Calculated properties

According to r2SCAN, Yb2MgS4 (Fd-3m) has a density of states effective mass for electrons of 7.7 m_e, an effective DOS N_c (T = 300 K) of 5.4e+20 per cm³, a gap to the next-higher conduction band in the same spin channel of 0.00 eV, a hole eff. mass of 2.3 m_e, a density-of-states mass m_d* for holes of 1.8 m_e and a valence band effective density of states N_v at 300 K of 6.3e+19 per cm³.

At the HSE06 level, Cu2CdSiTeSe3 (Cm) shows an optical dielectric constant of 7.68, a refractive index of 2.77, a birefringence of 0.057, a sub-bandgap reflectance of 0.221 and an electronic polarizability of 31.3 Å³ per formula unit.

According to rVV10, C₂₄H₁₂Cl₄N₄O₂S₈ (P-1, No. 2) has a volume per atom of 12.7 Å³/atom. As measured, it has a volume of 13.26 Å³/atom (293 K, diffraction).

According to r2SCAN, LaCuAgSn₂ (I-4m2, No. 119) has a bulk resistivity times mean free path along the axis where the product is largest of 21.9 ×10⁻¹⁶ Ω m².

According to r2SCAN, NbPd₆Te (P4/mmm, No. 123) has a K_0 of 156 GPa.

According to Boltzmann transport with scattering in proportion to the density of states (r²SCAN's bands fitted to HSE06's, with spin-orbit coupling), Ca₂CdSb₂ (Pnma, No. 62) (temperature: 900, bands: hse06, doping: 19) has a thermoelectric power for 10¹⁹ electrons/cm³ at 900 K in the DOS scattering model of -238 μV K⁻¹ and a S (p = 10¹⁹ cm⁻³, T = 900 K, 1/τ ∝ DOS) of 198 μV K⁻¹.

At the r2SCAN level, migration of the Ru interstitial in zinc blende boron nitride (q=+2) shows an E_m (3D) of 3.70 eV.

According to r2SCAN, La2NiTiO6 (R-3) (remark: not the ground state) has a volume per atom of 12.0 Å³/atom.